Within r2SCAN, Sr₂RhSnO₆ in #14 is found to have a ⟨q_Bader⟩(Sr) of 1.63 e, a ⟨q_Bader⟩(Rh) of 1.65 e, a ⟨q_Bader⟩(Sn) of 2.56 e and a ⟨q_Bader⟩(O) of -1.24 e.
a Ni₃Sn₄(100)/SrWO₄(001) stack was studied in r2SCAN+rVV10 with HSE06 band edges (remark: this method failed a lab check: a barrier's change between two metals on one substrate), where its barrier height Φ_Bn equals 1.38 eV and its barrier height Φ_Bp equals 4.57 eV.
Within r2SCAN+rVV10, Ag4MnTe4 in I-42m is found to have a mean force-constant self-term for Ag of 63 N/m, a mean force-constant self-term for Mn of 61 N/m and a mean force-constant self-term for Te of 98 N/m.
Within r2SCAN+U, MnNb₄O₁₂ in #1 (300 K) is found to have a phonon thermal conductivity of 4.7 W/mK, an isotopically pure lattice thermal conductivity of 4.7 W/mK, a lattice thermal conductivity at a grain size of 100 nm of 3.2 W/mK, a lattice contribution to the thermal diffusivity of 1.9 mm²/s, a constant-volume volumetric heat capacity ρc_v of 2.46 MJ/(m³ K) and a mode-heat-capacity-weighted average anharmonic linewidth as a percentage of frequency of 2.4.
Within r2SCAN+rVV10, Sr₈Bi₄H₂O in #139 is found to have an in-plane (ab) hole effective mass of 0.43 m_0 and a c-axis hole mass m_h,c of 4.1 m_0.
Within r2SCAN, La₂NiPd₃Ge₄ in #115 is found to have a C11 of 178 GPa, a C12 of 65.3 GPa, a C13 of 105 GPa, a C33 of 150 GPa, a C44 of 41.9 GPa and a C66 of 26.3 GPa.
The (112̄0) surface of BaFe₂Al₉ in #191 (top layer half a plane of Al, then 2 Al and BaFe₂Al₃) was studied in r2SCAN, where its half the trace of the surface stress tensor (tensile positive) equals -0.1 N/m.
Within r2SCAN, La4As2O4S5 in P1 is found to have a n(La 5d) per atom summed over filled states of 1.2, an occupied La 5d band center relative to the valence band maximum of -3.02 eV, a n(La 4f) per atom summed over filled states of 0.2, an occupied La 4f band center relative to the valence band maximum of -2.23 eV, a n(As 4s) per atom summed over filled states of 1.7 and an occupied As 4s band center relative to the valence band maximum of -10.45 eV.
C10H10Br4I2N2O2U in P-1 was studied in r2SCAN, where its r2SCAN band gap without spin-orbit coupling equals 2.22 eV.
alpha-BaZn₂As₂ (at the r²SCAN equilibrium geometry) was studied in PBEsol with ACBN0's U's, where its computed band-gap energy equals 0.69 eV. When BaZn2As2 (tetragonal ThCr2Si2-type (beta), I4/mmm) is measured, the band gap is 0.23 eV (ceramic, four-probe dc conductivity).
SrCaPtAu in #216 was studied in r2SCAN, where its ΔE_f equals -0.82 eV/atom.
Within r2SCAN, LiSr₃RuO₆ in #167 is found to have a ⟨q_Bader⟩(Li) of 0.91 e, a ⟨q_Bader⟩(Sr) of 1.59 e, a ⟨q_Bader⟩(Ru) of 2.04 e and a ⟨q_Bader⟩(O) of -1.29 e.
Within r2SCAN+U, NiTa₂Te₂O₁₀ in #2 is found to have a n(Ni 3d) per atom summed over filled states of 8.2, an occupied Ni 3d band center relative to the valence band maximum of -2.28 eV, a n(Ta 5d) per atom summed over filled states of 2.4, an occupied Ta 5d band center relative to the valence band maximum of -3.83 eV, a n(Te 5s) per atom summed over filled states of 1.4 and an occupied Te 5s band center relative to the valence band maximum of -8.31 eV.
Within r2SCAN, EuZn₂Ge₂ in #139 is found to have an interband imaginary permittivity ε″ at 3 eV of 22 and an interband imaginary permittivity ε″ at 5 eV of 8.3.
A substitutional Si impurity at the Y site in cubic Y₂O₃ was studied in PBE0, where its metastable (+1/0) defect level above the top of the valence band equals 5.34 eV and its metastable (0/−1) defect level above the top of the valence band equals 4.76 eV.
CuRh(SO₄)₂ in #12 was studied in r2SCAN (remark: may be too low, without LO-TO splitting), where its highest phonon frequency ω_max equals 1213 1/cm.
Within SevenNet-0 (machine-learned potential), CaB₂O₄ in #66 is found to have a bulk modulus K of 102 GPa.
Within r2SCAN shifted to the HSE06 gap, RbH₂PO₃ in #14 is found to have a refractive index n (λ → ∞) of 1.52, an ion-clamped dielectric constant of 2.32, an optical constant n at 589 nm of 1.53, a long-wavelength birefringence of 0.043, a birefringence Δn at 589 nm of 0.044 and an Abbe number of 72.
Cs₂K₂HfS₄ in #21 was studied in r2SCAN, where its ΔE_f equals -1.54 eV/atom.
YTe2S in Cmcm (start: r²SCAN) was studied in G0W0@r2SCAN, where its hot-hole lifetime at 2 eV (G0W0) equals 18.1 fs, its hole IMFP at 2 eV (G0W0) equals 8.6 nm and its hot-electron inelastic mean free path at 5 eV calculated with G0W0 equals 2.3 nm.
Within HSE06, the (101̄0) surface of AuBi₂Sb in #166 (3.7 Å thin film) (remark: doubtful: it includes the strain energy of another functional's geometry) is found to have an E_surf of 0.32 J/m².
Within r2SCAN+rVV10, C2/c Ta2O5(100) on Fm-3m Rh(111) (remark: this method missed its lab check) is found to have an out-of-plane static dielectric constant of the film of 28.2.
Within r2SCAN, SiO₂ in #36 is found to have an ω_LO,max of 1270 1/cm.
Within r2SCAN, RbC₄O₄N₃H₂ in #2 is found to have a shear modulus of 9 GPa and an E of 23 GPa.
Within r2SCAN, ScNiRuAl in #47 is found to have a spectral reflectance R(λ) at 450 nm of 42 %, a spectral reflectance R(λ) at 550 nm of 54 %, a spectral reflectance R(λ) at 633 nm of 56 % and a spectral reflectance R(λ) at 650 nm of 56 %.
Cs₅CuO₂Te in #123 (1 GPa) was studied in HSE06, where its computed band-gap energy equals 1.96 eV.
Ga₂SeS in #164 was studied in r2SCAN+rVV10, where its C11 equals 113 GPa, its C12 equals 29.9 GPa, its C13 equals 10.1 GPa, its C33 equals 36.1 GPa, its C44 equals 9.6 GPa and its C14 equals 0.0 GPa.
Sc3ZrNi in C2/m was studied in r2SCAN, where its average Bader volume of Sc equals 14.6 Å³, its average Bader volume of Zr equals 32.4 Å³ and its average Bader volume of Ni equals 26.5 Å³.
YAg₂Au₄Al in #166 was studied in r2SCAN, where its real part of the dielectric function at 633 nm equals -14 and its imaginary part of the dielectric constant at a wavelength of 633 nm equals 19.
HoRuB₄ in #55 was studied in r2SCAN, where its average interband contribution to Im(ε) in the 800–2500 nm range equals 20.
Within r2SCAN, BaRh₅P₂ in #71 is found to have a total magnetic moment per atom of 0.00 μ_B/atom.
La2Pt7 in R-3m was studied in r2SCAN, where its plasma energy ħω_p equals 2.42 eV, its rms Fermi velocity ⟨v_F²⟩^(1/2) equals 2.19 ×10⁵ m/s, its product of resistivity and mean free path equals 21.4 ×10⁻¹⁶ Ω m², its lowest free-carrier plasma energy equals 2.18 eV, its maximum plasma frequency equals 2.53 eV and its resistivity–mean free path product along the best axis equals 20.1 ×10⁻¹⁶ Ω m².